1. K4BeP2 (space group No. 166): r²SCAN+rVV10 net spin moment 0.00 μB/atom
2. Ti2SeS (space group Pmm2), +1.2% biaxial strain in the (010) plane: GFN1-xTB (tight binding) V/N 17.4 Å³/atom
3. Pb2MgWO6 (space group Pnnm): r2SCAN formation enthalpy -2.09 eV per atom
4. Zr2Ni (space group No. 140): PBEsol unit-cell edge length a 6.421 Å, c-axis length 5.147 Å, density 7.547 g/cc, mean nearest-neighbour (NN) spacing 2.675 Å, min. Ni–1NN distance 2.574 Å, distance from nickel to the furthest atom in its first coordination sphere 2.726 Å; vs experiment: a = 6.49, c = 5.27 Å (CuAl2 type), density 7.234 g/cm³ (single crystal, 293 K)
5. thallium calcium bromide (TlCaBr3) (space group No. 63): r²SCAN+rVV10 wavenumber of the softest optical phonon 29 cm^-1, highest phonon frequency 246 cm^-1
6. scandium oxysulfide (Sc2O2S) (space group No. 164), temperature: 300, carriers: holes, doping: 19: derived from HSE06 and from r²SCAN's bands with HSE06's correction to the gap (with spin-orbit coupling) computed band gap including spin-orbit coupling 3.16 eV
7. Ni2RuGa3 (space group No. 164): PBE computed energy gap 0.00 eV
8. tetragonal calcium disilicide, (101) surface: r2SCAN E_vac − EF 2.72 eV
9. InAlO3 (space group No. 160): GW (G0W0@PBEsol) computed smallest direct gap 4.247 eV
10. zinc-blende GaP (space group F-43m): evGW0 from r²SCAN smallest direct gap from eigenvalue self-consistent GW0 2.99 eV; vs experiment: smallest direct gap 2.78 eV (E0 end point of the alloy series)
11. RaSrNb2O7 (space group No. 36): r2SCAN computed energy gap 3.31 eV
12. B2 RuAl (space group Pm-3m): PBEsol Poisson's ratio νH in the Hill approximation 0.279, aggregate compressional wave velocity VP 6.811 km s⁻¹, vt (polycrystal) 3.773 km s⁻¹, elastic Debye temperature θD 529.7 K; vs experiment: Poisson's ratio 0.28 (polycrystal, experimental column of Table 8)
13. Pt2GeSi (space group No. 26), (010) surface, 6.0 Å film: PBEsol E_vac − EF 4.80 eV
14. cesium hexabromopalladate(IV) (Cs2PdBr6) (space group No. 225): PBE V/N 37.2 Å³/atom
15. Ba3Cu2S2F4 (space group No. 139): optB86b-vdW V/N 19.0 Å³/atom
16. V6GaSi (space group No. 200): PBE V/N 13.3 Å³/atom